Calculated properties

According to HSE06, Al<sub>3</sub>LaSc<sub>2</sub> in P4/mmm, #123 has a lowest q = 0 optical phonon frequency ν<sub>opt</sub> (minus sign if imaginary) of 98.60 cm-1. According to r2SCAN with spin–orbit coupling, SSb<sub>2</sub>Sr<sub>4</sub> in Cmce, #64 has a VB spin splitting of 0.00 meV, a linear-in-k valence-band spin-splitting parameter of 0.00 eV Å, a spin-orbit-induced spin splitting in the conduction band of 0.00 meV and a conduction-band spin-splitting coefficient α of 0.00 eV Å. At the r²SCAN level, the point defect Rh<sub>Al</sub> in amorphous Zr<sub>2</sub>Al<sub>2</sub>O<sub>7</sub> (site-mean value, Fermi energy at the valence band edge, chemical potentials from face-centered cubic rhodium and face-centered cubic aluminum) (remark: the same calculation in HSE06 failed its lab check; a learned potential made the glass) shows a ΔE<sub>f</sub> (charge state +1) of 6.40 eV, a ΔE<sub>f</sub> (charge state 0) of 7.38 eV, a ΔE<sub>f</sub> (charge state -1) of 9.35 eV and a ΔE<sub>f</sub> (charge state -2) of 12.20 eV. According to r²SCAN, the O<sub>i</sub>–v<sub>Si</sub> pair in beta-N<sub>4</sub>Si<sub>3</sub> in P6<sub>3</sub>/m, #176 (remark: v_Si–O_i(-4) may not be converged; v_Si–O_i can rearrange into a lower defect; v_Si can rearrange into a lower defect; the host may rearrange around O_i(-2)) has a binding energy E<sub>b</sub> ((v<sub>Si</sub>-O<sub>i</sub>) (q = -4) formed from v<sub>Si</sub> (q = -2) + O<sub>i</sub> (q = -2), positive means attraction) of 0.06 eV. At the r²SCAN level, LaNi<sub>5</sub>P<sub>2</sub> in Immm, #71 shows a reflectance (λ = 450 nm) of 41 %, a reflectance (λ = 550 nm) of 47 %, a reflectance (λ = 633 nm) of 51 % and a reflectance (λ = 650 nm) of 52 %. According to r2SCAN+rVV10, Cu3Ga3Te4Se2 in C2 has a splitting of the top two valence bands of 0.00 eV. At the r2SCAN with spin–orbit coupling level, AgO<sub>5</sub>TiV in C2/c, #15 (remark: The undoped crystal's own electrons and holes change the coefficient by 10 μV/K or more up to 10¹⁸ per cm³ at 900 K, and the second set's often at heavier doping and lower temperature too. Those values hang on the gap, and on giving electrons and holes the same relaxation time. r2SCAN usually makes a gap too narrow. HSE06 gives these bands a gap of 2.74 eV; The holes are so heavy that they may hop rather than move in bands, which the calculation assumes) shows an intrinsic carrier concentration at 900 K of 4.4e+16 cm^-3. According to r²SCAN, Ag<sub>2</sub>FeLa<sub>8</sub> in C2/m, #12 has an electric field gradient (EFG) V<sub>zz</sub> at iron nuclei of -3.50 ×10²¹ V/m², an asymmetry parameter of the electric field gradient at Fe of 0.31, an electric field gradient (EFG) V<sub>zz</sub> at silver nuclei of 7.91 ×10²¹ V/m² and an asymmetry parameter of the electric field gradient at Ag of 0.75. According to r²SCAN, Ga<sub>3</sub>Ni<sub>5</sub> in Cmmm, #65 has a plasma energy ħω_p of 4.1 eV, a r.m.s. band velocity at the Fermi level of 0.40 ×10⁶ m/s, an electronic density of states N(E<sub>F</sub>) for both spin directions of 0.47 per eV per atom, a λ<sub>e</sub>-ph of 0.18, a λ<sub>tr</sub> of 0.21 and a λ<sub>tr</sub>-weighted median phonon energy of 19 meV. At the r²SCAN level, Co<sub>4</sub>In<sub>3</sub>SbSn<sub>2</sub> in P3m1, #156 shows an average volume per atom of 18.4 Å³/atom. According to HSE06, ordered Mg<sub>0.4</sub>Cd<sub>0.6</sub>S in I-4m2, #119 has a calculated E<sub>gap</sub> of 2.90 eV. According to rVV10, HgTe in F-43m (+1.2% biaxial strain in the (001) plane) has an average volume per atom of 37.6 Å³/atom. In the lab, unstrained HgTe (F-43m) shows a volume of 33.70 Å³/atom (diffraction). At the r²SCAN level, Ba<sub>2</sub>O<sub>5</sub>S in C2/m, #12 shows an average volume per atom of 17.7 Å³/atom. At the r2SCAN+rVV10 level, BiCuSnTe<sub>3</sub> in P2<sub>1</sub>/m, #11 shows a Te 5p projected DOS at the Fermi level (states/eV per Te atom) of 0.16. At the r²SCAN level, Cu<sub>4</sub>Ga<sub>3</sub>La<sub>2</sub>Pt in P-4m2, #115 shows a plasma energy of 4.50 eV, a √⟨v_F²⟩ of 5.15 ×10⁵ m/s, a product of electrical resistivity ρ and carrier mean free path λ of 13.3 ×10⁻¹⁶ Ω m², a smallest intraband plasma frequency of 3.15 eV, a maximum plasma energy ħω_p of 5.04 eV and a ρ × λ (best axis) of 10.8 ×10⁻¹⁶ Ω m². At the r²SCAN level, FeGa<sub>2</sub>Y<sub>6</sub> in P-62m, #189 shows a logarithmic volume derivative of the magnetic moment of 0.63 and a bulk modulus (K) of 56.4 GPa. At the r2SCAN+rVV10 level, C<sub>15</sub>H<sub>10</sub>N<sub>4</sub> in P-1, #2 shows a stiffness coefficient c<sub>45</sub> of -0.4 GPa, a stiffness coefficient c<sub>46</sub> of 0.3 GPa and a stiffness coefficient c<sub>56</sub> of 1.4 GPa. At the r²SCAN level, FeLa<sub>4</sub>OS<sub>6</sub> in Cm, #8 shows an rms vibrational amplitude of O in the a direction at 298 K of 0.092 Å, a r.m.s. amplitude of vibration of oxygen parallel to the b axis at 298 K of 0.092 Å, a u<sub>rms</sub> of O along c at 298 K of 0.096 Å, an rms vibrational amplitude of S in the a direction at 298 K of 0.108 Å, a r.m.s. amplitude of vibration of sulfur parallel to the b axis at 298 K of 0.106 Å and a u<sub>rms</sub> of S along c at 298 K of 0.112 Å. At the r²SCAN level, Au<sub>5</sub>MnPd<sub>6</sub> in Cmmm, #65 shows a DOS at E<sub>F</sub> with SOC of 0.47 per eV per atom. According to r²SCAN, Cu<sub>5</sub>Ga<sub>2</sub>Zn in P4/mmm, #123 has an interband contribution to ε<sub>2</sub> at 0.5 eV of 27, an interband contribution to ε<sub>2</sub> at 0.75 eV of 5.8, an interband contribution to ε<sub>2</sub> at 1 eV of 2.4, an interband contribution to ε<sub>2</sub> at 1.25 eV of 1.3, an interband contribution to ε<sub>2</sub> at 1.5 eV of 1.0 and an interband contribution to ε<sub>2</sub> at 2 eV of 5.5. At the r2SCAN with HSE06 band edges level, the point defect O<sub>i</sub> in FK<sub>3</sub>O<sub>4</sub>Se in I4/mcm, #140 shows a no-phonon line energy for hole trapping by the defect in charge state -1 of 3.75 eV, a relaxation energy E<sub>rel</sub> (hole capture, initial charge -1) of 2.52 eV, a luminescence peak if a centre of charge -1 captures a hole radiatively of 1.22 eV and a FWHM at 300 K of the luminescence from hole capture by a centre of charge -1 of 0.88 eV. According to r²SCAN, Mg4Ni2Sn5 in P2/m has an average volume per atom of 20.8 Å³/atom. At the HSE12s level, YGe3 in Cmcm (+1% biaxial strain in the (100) plane) shows a calculated E<sub>gap</sub> of 0.00 eV. According to r2SCAN+rVV10, NiS(02-21)/AgTaF<sub>6</sub>(110) (remark: this method failed a lab check: work of separation) has a work of separation of 0.50 J m-2. According to HSE06, Rb2TaTe3 in P-1 has a calculated E<sub>gap</sub> of 1.79 eV. At the r2SCAN+U level, KNiAsO4 in R-3 shows a m<sub>n</sub>* parallel to the (001) plane of 0.44 m_0 and an effective electron mass in the c direction of 0.56 m_0. At the r2SCAN+rVV10 level, As<sub>2</sub>HfNi in P-6m2, #187 shows a magnetic moment per atom of 0.00 Bohr magnetons per atom. According to r²SCAN, Ba<sub>2</sub>InPt<sub>2</sub> in Immm, #71 has a bulk elastic modulus of 58 GPa. According to r2SCAN+U, Br<sub>6</sub>CdPuTl in P-31c, #163 has a magnitude of the spin contribution to the plutonium magnetic moment in the presence of SOC of 4.65 μB and a total spin magnetic moment with spin-orbit coupling of 4.86 μB per formula unit. According to r²SCAN, LuO<sub>24</sub>Y<sub>15</sub> in C2, #5 has a Lu root mean square displacement (1D RMSD) at 298 K of 0.061 Å, an Y root mean square displacement (1D RMSD) at 298 K of 0.063 Å and an O root mean square displacement (1D RMSD) at 298 K of 0.075 Å. At the r2SCAN+rVV10 level, C<sub>12</sub>H<sub>10</sub>ClFN<sub>2</sub>O<sub>2</sub> in P-1, #2 shows an average electron effective mass of 6.40 m_0. At the r²SCAN level, Gd2S3-type Y2O3 in Pnma (at 300 K) shows a phonon thermal conductivity of 3.5 W/mK, an isotopically pure lattice thermal conductivity of 3.5 W/mK, a polycrystalline lattice thermal conductivity (100 nm grain size) of 3.0 W/mK, a phonon thermal diffusivity D<sub>ph</sub> of 1.3 mm²/s, an isochoric heat capacity Cv of 2.64 MJ/(m³ K) and an anharmonic phonon line width in % of frequency (heat-capacity-weighted average) of 3.5. As measured, Y2O3 (Ia-3) has a thermal conductivity of 12.8 W/(m K) (295 K).